DFT results

Within DFT (r2SCAN), intermetallic FePd₆Pt₃ in P2₁/m is found to have a magnitude of the Fe spin magnetic moment with spin-orbit coupling of 3.54 μ_B, a magnitude of the Pt spin magnetic moment with spin-orbit coupling of 0.18 μ_B and a total spin mag. moment incl. SO coupling of 5.60 μB per formula unit.

the cesium actinium oxide CsAcO₂ in P6₃/mmc was studied in DFT (LDA), where its total (electronic + ionic) dielectric constant equals 17.7.

A 2D form of palladium zirconium tungsten selenide PdZrWSe₆ in Cm (2 layers) was studied in rVV10, where its cleavage energy equals 0.50 J/m².

Within PET-OMat-S (machine-learned potential), intermetallic YGa₄ in Imma is found to have a shear modulus (VRH average) of 26.00 GPa, a Young's modulus E in the Hill approximation of 68.92 GPa, a ν_VRH of 0.325, a longitudinal acoustic velocity (polycrystalline average) of 3.987 km/s, a transverse sound velocity vt of the polycrystalline aggregate of 2.028 km/s and a Debye temperature ΘD from the average sound velocity of 252.2 K.

the thallium aluminum bromide TlAlBr₄ in P2/c was studied in r2SCAN+rVV10, where its Vzz(Al) equals -0.32 ×10²¹ V/m², its EFG asymmetry (Al) equals 0.24, its absolute value of eQV_zz/h at the aluminum nucleus equals 1.12 MHz and its highest-frequency Al NQR line equals 0.333 MHz.

Bi₁₅O₁₆Te₂Cl₁₅ in P4mm was studied in HSE06+D3, where its calculated energy gap equals 1.83 eV.

intermetallic Zr₃PtAl₃ in Cmcm was studied in DFT (r2SCAN), where its 400–700 nm absorption cross section per volume of a sphere in water in the small-particle limit equals 17 μm²/μm³ and its 700–1350 nm absorption cross section per volume of a sphere in water in the small-particle limit equals 5.4 μm²/μm³.

a Mo₀.₇₅W₀.₂₅S₂/WTeSe heterobilayer was studied in r2SCAN+rVV10 with HSE06 band edges, where its CBO (top layer relative to the bottom layer) equals -0.181 eV.

Sc4Co2Ru in R-3m was studied in DFT (r2SCAN) (remark: With all its spins parallel, the crystal lies 3.9 meV per spin above this order in r2SCAN, which is far less than in the model. So its spins don't follow the model, and none of these values can be relied on), where its average Co spin magnetic moment within the atomic sphere equals 0.71 μ_B.

the potassium zinc neptunium oxide K₃ZnNp₂O₉ in P3̄m1 was studied in DFT (r2SCAN), where its calculated energy gap equals 0.00 eV.

K2Li4AsP in Pmm2 was studied in DFT (r2SCAN), where its 3p-projected electron count per P site in the occupied bands equals 4.9 and its barycentre of the filled part of the P 3p band referenced to the valence band edge Ev equals -1.26 eV.

ordered ScTa₀.₂₅Nb₀.₇₅P₂O₁₂S in P1 was studied in r2SCANh, where its calculated energy gap equals 3.99 eV.

RuAu2O2F4 in C2/m was studied in DFT (r2SCAN) (remark: doubtful: it relaxed to a cell whose proportions differ from the given one's by over 8%), where its hole eff. mass (directional harmonic avg.) equals 1.673 m₀ and its median optical transition energy E_med equals 1.629 eV.

Within r2SCAN with HSE06 band edges, substitutional Mg on the Al site (Mg_Al) in ordered CuIn₀.₅Al₀.₅Se₂ in I4̄2m is found to have an ε(0/−1) − Ev of 0.08 eV and an Ec − ε(0/−1) of 1.10 eV.

Within DFT (r2SCAN), the yttrium bismuth oxide Y₂Bi₂O₇ in Cm is found to have a 4d-projected electron count per Y site in the occupied bands of 1.1, a barycentre of the filled part of the Y 4d band referenced to the valence band edge Ev of -2.49 eV, a 6s-projected electron count per Bi site in the occupied bands of 1.3, a barycentre of the filled part of the Bi 6s band referenced to the valence band edge Ev of -8.45 eV, a 6p-projected electron count per Bi site in the occupied bands of 1.3 and a barycentre of the filled part of the Bi 6p band referenced to the valence band edge Ev of -3.48 eV.

Within DFT (r2SCAN), the scandium tin arsenide Sc₆Sn₂As in P6̄2m is found to have a magnetic polarization J of 0.26 T and a spin polarization P at the Fermi energy of -41 %.

B2AsSb in R3m (-1.5% uniaxial strain along [1-100]) was studied in DFT (r2SCAN), where its lowest zone-center optical phonon frequency (negative if imaginary) equals 116.1 1/cm, its average κL at 300 K equals 310.5 W/(m·K), its phonon thermal conductivity perpendicular to the c-axis at 300 K equals 364.4 W/(m·K), its lattice thermal conductivity κL along c at 300 K equals 202.8 W/(m·K) and its isotropic average of the lattice thermal conductivity tensor at 300 K in the absence of isotopic disorder equals 405.0 W/(m·K).

Within DFT (r2SCAN), the O-O pair (O_As–O_As) in aluminum arsenide AlAs is found to have a metastable ε(+2/+1) − Ev of 0.44 eV.

intermetallic CaGa₂ in R3̄m was studied in DFT (r2SCAN), where its ΔHf equals -0.24 eV/atom. When CaGa2 (P63/mmc) is measured, the formation enthalpy is -116 kJ/mol (at 298 K, by liquid-gallium solution calorimetry).

Within DFT (r2SCAN), Mg₇Si₂Bi₂ in R3̄m is found to have a magnetic moment per atom of 0.00 μ_B/atom.

Within DFT (r2SCAN), Zr3AlC2 MAX phase in P63/mmc is found to have an interband ε2 at 3 eV of 14 and an interband ε2 at 5 eV of 9.5.

Within DFT (r2SCAN), intermetallic SrIrCuGa in R3m is found to have a (ρλ)_max (worst transport axis) of 39.9 ×10⁻¹⁶ Ω m².

Within r2SCAN+rVV10, the Ti-terminated Ti₂AlC(0001) (211 MAX type)/Cr(110) interface is found to have a work of separation of 4.32 J/m², a work of adhesion (limited to the metal's work of cohesion) of 4.32 J/m² and a film–substrate separation of 2.42 Å.

LiAgInF5 in C2/c was studied in DFT (r2SCAN), where its calculated smallest direct band-gap energy Eg,dir equals 2.57 eV.